{"compound": "amorphous Ag25Te66Se9", "method": "r²SCAN+rVV10", "remark": "a learned potential made the glass", "vibrational entropy S_vib at 300 K [k_B per atom]": 6.09, "phonon zero-point energy [meV/atom]": 16.5}
{"compound": "ScFe4Sb12", "space_group": "Im-3", "method": "r2SCAN", "convex hull distance ΔE_hull [meV/atom]": 118, "cohesion energy [eV atom⁻¹]": 3.14, "N(E_F) [per eV per atom]": 0.26, "band-structure Sommerfeld coefficient γ_band [mJ/(mol K²)]": 10.5, "ρ [g cm⁻³]": 7.48, "formation energy with SOC [eV atom⁻¹]": -0.010}
{"compound": "Nb4GaC2Sb", "space_group": "P-6m2", "method": "r2SCAN", "convex hull distance ΔE_hull [meV/atom]": 53, "cohesion energy [eV atom⁻¹]": 6.31, "N(E_F) [per eV per atom]": 0.34, "band-structure Sommerfeld coefficient γ_band [mJ/(mol K²)]": 6.32, "ρ [g cm⁻³]": 8.02, "formation energy with SOC [eV atom⁻¹]": -0.520}
{"compound": "C₂MnY₂", "space_group": "Pnma", "method": "r2SCAN", "convex hull distance ΔE_hull [meV/atom]": 24, "cohesion energy [eV atom⁻¹]": 5.72, "N(E_F) [per eV per atom]": 0.25, "band-structure Sommerfeld coefficient γ_band [mJ/(mol K²)]": 2.90, "ρ [g cm⁻³]": 5.46}
{"compound": "Mn₃Si₅Y₂", "space_group": "Cm", "method": "r2SCAN", "convex hull distance ΔE_hull [meV/atom]": 43, "cohesion energy [eV atom⁻¹]": 4.67, "N(E_F) [per eV per atom]": 0.43, "band-structure Sommerfeld coefficient γ_band [mJ/(mol K²)]": 10.1, "ρ [g cm⁻³]": 5.10}
{"compound": "Ni₇Pb", "space_group": "Fm3̄m", "method": "PBEsol+DMFT", "electronic heat capacity coefficient [mJ/(mol K²)]": 91.28}
{"compound": "Cu₆Sn₅ with 5/12 of the Cu sublattice occupied by Zn and 1/10 of the Sn sublattice by Sb", "method": "r2SCAN", "remark": "it fails the test of stability", "volume change vs. the unreacted elements [%]": -2.79, "formation energy [eV/atom]": 0.00588, "energy relative to competing phases [eV/atom]": 0.074}
{"compound": "Au₂CuSc₃Zn₃", "space_group": "P6̄2m", "method": "r2SCAN", "convex hull distance ΔE_hull [meV/atom]": 0.0, "cohesion energy [eV atom⁻¹]": 3.60, "N(E_F) [per eV per atom]": 0.57, "band-structure Sommerfeld coefficient γ_band [mJ/(mol K²)]": 12.06, "ρ [g cm⁻³]": 8.36, "formation energy with SOC [eV atom⁻¹]": -0.603}
{"compound": "CuHf₂Rh", "space_group": "P4/mmm", "method": "r2SCAN", "convex hull distance ΔE_hull [meV/atom]": 67, "cohesion energy [eV atom⁻¹]": 6.01, "N(E_F) [per eV per atom]": 0.98, "band-structure Sommerfeld coefficient γ_band [mJ/(mol K²)]": 9.24, "ρ [g cm⁻³]": 12.81, "formation energy with SOC [eV atom⁻¹]": -0.500}
{"compound": "AgNiW₂", "space_group": "Pmm2", "system": "at 4 GPa", "method": "PBEsol+DMFT", "electronic heat capacity coefficient [mJ/(mol K²)]": 7.548}
{"compound": "Mg8RuGa2", "space_group": "C2/m", "method": "r2SCAN", "convex hull distance ΔE_hull [meV/atom]": 58, "cohesion energy [eV atom⁻¹]": 2.41, "N(E_F) [per eV per atom]": 0.39, "band-structure Sommerfeld coefficient γ_band [mJ/(mol K²)]": 10.1, "ρ [g cm⁻³]": 3.38}
{"compound": "S₅SeSn₂V", "space_group": "P3m1", "system": "on the lattice of ZrSn2S5Se", "method": "PBEsol+DMFT", "electronic heat capacity coefficient [mJ/(mol K²)]": 90.81}
{"compound": "Ca₂O₃Zn", "space_group": "Cmc2₁", "method": "r2SCAN", "phonon contribution to the entropy (T = 50 K) [J/(mol K)]": 7.2, "phonon contribution to the entropy (T = 100 K) [J/(mol K)]": 30.0, "phonon contribution to the entropy (T = 200 K) [J/(mol K)]": 82.8, "phonon contribution to the entropy (T = 298 K) [J/(mol K)]": 128.4, "phonon contribution to the entropy (T = 600 K) [J/(mol K)]": 222.6, "phonon contribution to the entropy (T = 1000 K) [J/(mol K)]": 296.4}
{"compound": "Cr2B", "space_group": "Fddd", "system": "+2.4% biaxial strain in the (001) plane", "measured": "Cr2B (Fddd): Sommerfeld coefficient = 11.1 mJ/(mol K²) (from 2 to 10 K, from the heat capacity, on a polycrystal)", "method": "PBEsol+DMFT", "electronic heat capacity coefficient [mJ/(mol K²)]": 8.385}
{"compound": "Mg₂Pd₃Zr₂", "space_group": "R3m", "method": "r2SCAN", "convex hull distance ΔE_hull [meV/atom]": 78, "cohesion energy [eV atom⁻¹]": 4.42, "N(E_F) [per eV per atom]": 0.40, "band-structure Sommerfeld coefficient γ_band [mJ/(mol K²)]": 6.65, "ρ [g cm⁻³]": 6.88}
{"compound": "Mn2Pd4GaSb", "space_group": "R-3m", "method": "r2SCAN", "convex hull distance ΔE_hull [meV/atom]": 44, "cohesion energy [eV atom⁻¹]": 4.04, "N(E_F) [per eV per atom]": 0.38, "band-structure Sommerfeld coefficient γ_band [mJ/(mol K²)]": 7.20, "ρ [g cm⁻³]": 9.63, "formation energy with SOC [eV atom⁻¹]": -0.508}
{"compound": "Nb₃Ta₄", "space_group": "P6/mmm", "system": "on the lattice of Ta4V3", "method": "PBEsol+DMFT", "electronic heat capacity coefficient [mJ/(mol K²)]": 13.363}
{"compound": "TaW", "space_group": "Cmme", "method": "r2SCAN", "softest optical mode frequency at q = 0 (negative if unstable) [1/cm]": 92.31, "mean coefficient of linear thermal expansion at T = 300 K [ppm/°C]": 5.192, "Grüneisen coefficient at a temperature of 300 K": 1.652, "Cp (300 K) [J/(mol K)]": 49.04, "standard entropy at 298.15 K [J/(mol K)]": 70.42}
{"compound": "H₆Rb₂Si", "space_group": "Fm3̄m", "method": "LDA", "remark": "doubtful", "mean coefficient of linear thermal expansion at T = 300 K [ppm/°C]": 29.71, "Grüneisen coefficient at a temperature of 300 K": 1.507, "Cp (300 K) [J/(mol K)]": 108.45, "standard entropy at 298.15 K [J/(mol K)]": 136.71}
{"compound": "GeMn₆V", "space_group": "P4/mmm", "method": "r2SCAN", "convex hull distance ΔE_hull [meV/atom]": 36, "cohesion energy [eV atom⁻¹]": 3.60, "N(E_F) [per eV per atom]": 0.72, "band-structure Sommerfeld coefficient γ_band [mJ/(mol K²)]": 13.52, "ρ [g cm⁻³]": 6.53}
{"compound": "CoSb3", "space_group": "Im-3", "measured": "standard entropy = 38.7 cal/(mol K) (298 K)", "method": "r2SCAN", "phonon contribution to the entropy (T = 50 K) [J/(mol K)]": 13.6, "phonon contribution to the entropy (T = 100 K) [J/(mol K)]": 46.4, "phonon contribution to the entropy (T = 200 K) [J/(mol K)]": 100.4, "phonon contribution to the entropy (T = 298 K) [J/(mol K)]": 137.2, "phonon contribution to the entropy (T = 600 K) [J/(mol K)]": 204.8, "phonon contribution to the entropy (T = 1000 K) [J/(mol K)]": 255.2}
{"compound": "vanadium(IV) sulfate (V(SO₄)₂)", "space_group": "C2/m", "method": "r²SCAN+U+rVV10", "Cv (T = 50 K) [J/(mol K)]": 33, "Cv (T = 100 K) [J/(mol K)]": 70, "Cv (T = 200 K) [J/(mol K)]": 131, "Cv (T = 298 K) [J/(mol K)]": 173, "Cv (T = 600 K) [J/(mol K)]": 233, "Cv (T = 1000 K) [J/(mol K)]": 257}
{"compound": "LuSiV", "space_group": "P6̄2m", "system": "double counting: fixed, bands: r2scan, kelvin: 600", "method": "r²SCAN+DMFT at 600 K with a fixed double counting", "proportion of states on the magnetic ions at the poorer edge of the DMFT band gap, defined as 0 if the gap is absent or set by a broad band [%]": 0.00, "electronic heat capacity coefficient by DMFT [mJ/(mol K²)]": 8.1}
{"compound": "Ta2Mo", "space_group": "P-3m1", "method": "PBEsol+DMFT", "electronic heat capacity coefficient [mJ/(mol K²)]": 7.266}
{"compound": "FePt₂Zr₆", "space_group": "Amm2", "method": "r2SCAN", "convex hull distance ΔE_hull [meV/atom]": 83, "cohesion energy [eV atom⁻¹]": 6.08, "N(E_F) [per eV per atom]": 0.86, "band-structure Sommerfeld coefficient γ_band [mJ/(mol K²)]": 18.18, "ρ [g cm⁻³]": 9.33, "formation energy with SOC [eV atom⁻¹]": -0.508}
{"compound": "GeHg₂O₄", "space_group": "Fddd", "method": "r²SCAN+rVV10", "phonon contribution to the entropy (T = 50 K) [J/(mol K)]": 30.1, "phonon contribution to the entropy (T = 100 K) [J/(mol K)]": 73.5, "phonon contribution to the entropy (T = 200 K) [J/(mol K)]": 142.1, "phonon contribution to the entropy (T = 298 K) [J/(mol K)]": 193.2, "phonon contribution to the entropy (T = 600 K) [J/(mol K)]": 299.6, "phonon contribution to the entropy (T = 1000 K) [J/(mol K)]": 385.0}
{"compound": "alpha-zirconium", "space_group": "P6₃/mmc", "measured": "Sommerfeld coefficient = 2.77 mJ/(mol K²) (α, A3)", "method": "r2SCAN", "superconducting pairing gap [meV]": 0.21, "relative spread of the superconducting gap [%]": 36, "superconducting London penetration depth [nm]": 60, "coherence length [nm]": 290, "electronic heat capacity coefficient renormalised by electron-phonon coupling [mJ/(K² mol of formula units)]": 2.6, "density of states at the Fermi level for both spins [per eV per atom]": 0.72}
{"compound": "amorphous Ni–Co–Hf (59 at.% Ni, 26 at.% Co and 15 at.% Hf)", "method": "r2SCAN", "remark": "a learned potential made the glass; some cells are partly ordered", "vibrational entropy S_vib at 300 K [k_B per atom]": 3.86, "phonon zero-point energy [meV/atom]": 33.6}
{"compound": "CaFeO₁₂P₃Ti", "space_group": "R3c", "method": "r²SCAN+U", "phonon contribution to the entropy (T = 50 K) [J/(mol K)]": 18, "phonon contribution to the entropy (T = 100 K) [J/(mol K)]": 72, "phonon contribution to the entropy (T = 200 K) [J/(mol K)]": 193, "phonon contribution to the entropy (T = 298 K) [J/(mol K)]": 297, "phonon contribution to the entropy (T = 600 K) [J/(mol K)]": 538, "phonon contribution to the entropy (T = 1000 K) [J/(mol K)]": 747}
{"compound": "AgAlLaMg", "space_group": "F4̄3m", "method": "r2SCAN", "convex hull distance ΔE_hull [meV/atom]": 76, "cohesion energy [eV atom⁻¹]": 3.31, "N(E_F) [per eV per atom]": 0.40, "band-structure Sommerfeld coefficient γ_band [mJ/(mol K²)]": 3.80, "ρ [g cm⁻³]": 5.30}
{"compound": "La₂RuSe", "space_group": "P4mm", "method": "r²SCAN+rVV10", "convex hull distance ΔE_hull [meV/atom]": 76, "cohesion energy [eV atom⁻¹]": 5.64, "N(E_F) [per eV per atom]": 0.22, "band-structure Sommerfeld coefficient γ_band [mJ/(mol K²)]": 2.08, "ρ [g cm⁻³]": 6.89}
{"compound": "FeSi-type chromium monosilicide (CrSi)", "system": "-1.5% biaxial strain in the (110) plane", "method": "PBEsol+DMFT", "electronic heat capacity coefficient [mJ/(mol K²)]": 8.582}